manganese iron hydride Mn8FeH (No. 139) | r2SCAN | atomic volume: 12.7 Å^3/atom
antifluorite Na2S (No. 225) | HSE06@PBE | calculated E_gap: 3.47 eV
indium gallium zinc oxide InGaZnO4 (No. 160) | PBE+D3(BJ) | calculated E_g (direct): 1.081 eV; vs observed: InGaZnO4 (R-3m): band gap 3.27 eV (powder, optical gap)
sodium lanthanum rhodium hydride NaLaRhH6 (No. 47) | PBEsol | min. plasma freq. over all directions: 1.03 eV | ħω_p (largest principal component): 5.40 eV | root-mean-square band velocity at E_F: 7.81 10⁵ m/s | resistivity × mean free path (ρλ): 37.3 10⁻¹⁶ Ω m² | (ρλ)_min (best transport axis): 15.2 10⁻¹⁶ Ω m² | ρλ figure of merit along the least favorable axis: 199.8 10⁻¹⁶ Ω m²
hafnium tantalum carbide HfTaC2 (No. 164) | PBEsol | density of states N(E) averaged over approximately E_F ± 0.2 eV: 0.290 states/eV per atom | mean Fermi speed: 6.077 10⁵ m/s | VRH shear modulus G: 166.8 GPa | Young's modulus E in the Hill approximation: 414.0 GPa | C11: 499.8 GPa | C12: 129.6 GPa; vs observed: HfTaC2 (alloy, Fm-3m): Young's modulus 549 GPa (95.7% dense)
intermetallic HfIr3 (No. 221) | r²SCAN+rVV10 | atomic volume: 15.2 Å^3/atom; vs observed: volume 15.13 Å³/atom (diffraction)
lead oxide PbO (No. 63) | PBE | atomic volume: 21.6 Å^3/atom; vs observed: PbO (P4/nmm): volume 19.68 Å³/atom (77 K, diffraction)
YFe4Ge2 (Pnnm) | r2SCAN | maximum atomic magnetic moment μ_max: 2.71 Bohr magnetons | saturation magnetisation μ_0M_s: 1.08 T | spin polarization ratio at the Fermi energy (absolute value): 13 % | magnetic energy difference ΔE = E_other − E_FM (lowest-energy other order): 17 meV per magnetic atom; vs observed: ordered moment 0.63 μB (polycrystal, for Fe, 1.5 K, neutron powder diffraction)
H2Se4TaV (No. 187) | HSE06 | calculated minimum direct band gap: 2.35 eV
cadmium mercury sulfide Cd3HgS4 (No. 115) | r²SCAN+D3(BJ) | calculated E_gap: 1.08 eV
Ca2ZnAs2 (I4/mmm) | PBEsol | lowest q = 0 optical phonon frequency ν_opt (minus sign if imaginary): 37.66 cm-1
FLaO5Ti2 (No. 1), window: 120 400 | PBEsol | frequency of the most intense Raman mode in the 120–400 cm⁻¹ range: 142 cm-1 | differential Raman cross-section per unit volume of the most intense peak between 120 and 400 cm⁻¹: 1068.1 10⁻⁹ per cm and steradian | Raman efficiency summed over all non-longitudinal modes between 120 and 400 cm⁻¹: 3123.5 10⁻⁹ per cm and steradian | integrated intensity of the strongest Raman peak between 120 and 400 cm⁻¹ relative to the whole spectrum: 25 % | maximum phonon frequency ω_max at the Gamma point (no NAC): 762 cm-1